| Crystal | Space group | observed | Theory | Result |
|---|---|---|---|---|
| RbOH·H2O | Cmc21 | - | DFT-HSE06 | calculated least direct gap 6.20 eV; calculated band gap with spin-orbit coupling 6.13 eV |
| rhombohedral Lu6MoO12 | - | - | DFT-HSE06 | calculated least direct gap 3.49 eV |
| RbCuAsCl6 | C2 | - | DFT-HSE06 | calculated least direct gap 2.20 eV |
| Cs2(UO2)2(SeO4)3 | P-421m | - | DFT-HSE06 | calculated least direct gap 4.54 eV; calculated band gap with spin-orbit coupling 4.32 eV; calculated least direct gap with spin-orbit coupling 4.32 eV |
| AgCuCr2O4 | P-6m2 | - | DFT-HSE06 | calculated least direct gap 2.81 eV |
| Na3SrEu2Bi3 | Amm2 | - | DFT-HSE06 | calculated least direct gap 0.82 eV |
| GdPuMn2As2O2 | P4mm | - | DFT-HSE06 | calculated least direct gap 1.36 eV |
| CuZrF6 | P-1 | - | DFT-HSE06 | calculated least direct gap 4.73 eV |
| Cu2InAlO4 | P2/c | - | DFT-HSE06 | calculated least direct gap 2.42 eV; calculated band gap with spin-orbit coupling 2.36 eV |
| KGa5N5H | P3m1 | - | DFT-HSE06 | calculated least direct gap 2.44 eV; density 5.20 g/cm³; energy above competing phases 70 meV/atom |
| CsKSeS | P3m1 | - | r2SCAN+rVV10 | calculated least direct gap 1.63 eV |
| SiO2 | C2/m | SiO2 (P42/mnm): optical gap 8.75 eV (single crystal, 290 K, optical absorption threshold) | DFT-HSE06 | calculated least direct gap 7.65 eV |
| double perovskite Sr2CaTeO6 | - | band gap 3.75 eV (monoclinic double perovskite, ceramic, UV-vis diffuse reflectance) | DFT-HSE06 | calculated least direct gap 5.48 eV; calculated band gap with spin-orbit coupling 5.39 eV; calculated least direct gap with spin-orbit coupling 5.48 eV |
| MgAl2Se4 | P-42m | - | DFT-HSE06 | calculated least direct gap 3.25 eV; calculated band gap with spin-orbit coupling 3.10 eV |
| pyrochlore Lu2Sn2O7 | - | - | DFT-HSE06 | calculated least direct gap 4.46 eV; calculated band gap with spin-orbit coupling 4.44 eV; density 8.50 g/cm³; energy above competing phases -21 meV/atom |
| GeV2S7 | P1 | - | r2SCAN+rVV10 | calculated least direct gap 0.21 eV |